Computed values

formula & symmetry & system & theory & remark & mean atomic volume [Å³/atom] & experimental value \\
\hline
cubic HfRhBi & #216 & - & N12 & - & 21.2 & - \\
Li3ScPd4 & Im-3m & - & PET-OMAD-S (machine-learned potential) & - & 14.0 & - \\
GeSiO4 & Cm & Cm order with 75% unlike pairs & rigid-ion Morse (force field) & doubtful: it relaxed to a cell whose proportions differ from the given one's by over 8% & 21.1 & - \\
tetragonal Na$_{5}$(BrO$_{3}$)$_{4}$F·2H$_{2}$O & #79 & - & r2SCAN+rVV10 & - & 15.3 & - \\
trigonal Ca$_{2}$OsO$_{6}$ & #147 & - & MACE-MPA-0 (machine-learned potential) & - & 12.2 & - \\
monoclinic Y$_{6}$CrIn$_{2}$N$_{3}$ & #12 & - & MACE-MPA-0 (machine-learned potential) & - & 20.7 & - \\
rhombohedral Cd$_{3}$(OH)BrCl$_{4}$ & #166 & - & HSE06+D3 & - & 21.3 & - \\
ThSi2-type ytterbium disilicide & - & - & r²SCAN & - & 18.8 & - \\
tetragonal HfTa$_{5}$Sn$_{2}$ & #115 & - & PET-OMat-S (machine-learned potential) & - & 19.2 & - \\
orthorhombic ScHf$_{5}$Ir$_{6}$ & #71 & - & r²SCAN & - & 17.2 & - \\
C40 tungsten disilicide & - & - & r²SCAN & - & 13.3 & WSi2 (I4/mmm): volume = 13.48 Å³/atom (diffraction) \\
trigonal Zr$_{3}$S$_{4}$Te$_{2}$ & #156 & -1% biaxial strain in the (0001) plane & HSE06+D3(BJ) & - & 23.2 & - \\
monoclinic In$_{2}$NbVO$_{8}$ & #3 & - & PET-OMAD-S (machine-learned potential) & - & 11.5 & - \\
stannite-type silver zinc tin sulfide & - & +0.5% biaxial strain in the (001) plane & WC & - & 22.8 & - \\
triclinic Cu$_{3}$MgV$_{4}$O$_{14}$ & #1 & - & r²SCAN & - & 13.3 & - \\
orthorhombic ordered Hg$_{0.6}$Zn$_{0.4}$Se$_{0.4}$Te$_{0.6}$ & #44 & - & r²SCAN & - & 30.0 & - \\
trigonal nickel gallium sulfide & #164 & - & r2SCAN+rVV10 & - & 19.4 & - \\
monoclinic C$_{7}$H$_{3}$Cl$_{2}$N & #12 & - & r2SCAN+rVV10 & - & 12.8 & - \\
BaSnF4 & Amm2 & - & PET-MAD-S 1.6 (machine-learned potential) & - & 18.9 & - \\
monoclinic IrMoO$_{5}$ & #14 & - & r2SCAN+rVV10 & - & 11.3 & - \\
monoclinic KNd$_{3}$Te$_{8}$ & #14 & - & r2SCAN+rVV10 & - & 33.2 & - \\
triclinic RbCu$_{5}$V$_{3}$O$_{13}$ & #2 & - & r2SCAN+U & - & 12.2 & - \\
YZn2Ga & P63/mmc & - & r²SCAN & - & 18.5 & - \\
orthorhombic Mg$_{4}$Sn$_{3}$S$_{7}$ & #44 & at 1 GPa & PET-OMat-S+D3(BJ) (machine-learned potential) & - & 20.0 & - \\
thortveitite (Sc2Si2O7) & C2/m & - & r²SCAN & - & 11.5 & volume = 11.47 Å³/atom (diffraction) \\
VRu7 & Fm-3m & - & HSE & - & 13.2 & - \\
trigonal Ti$_{2}$Nb & #164 & - & r²SCAN & - & 17.6 & - \\
Ca3Fe2O5Cl2 & I4/mmm & - & r2SCAN+U+rVV10 & - & 14.2 & - \\
tetragonal ordered Cs$_{0.5}$K$_{0.5}$MgSb$_{0.75}$As$_{0.25}$ & #107 & - & HSE & - & 33.7 & - \\
rhombohedral Sc$_{3}$MgNi$_{4}$ & #166 & - & r²SCAN & - & 15.1 & - \\
cubic Hf$_{2}$ReZn & #225 & - & r²SCAN & - & 17.7 & - \\
monoclinic In$_{2}$AlCrSe$_{6}$ & #15 & - & r²SCAN & - & 24.4 & - \\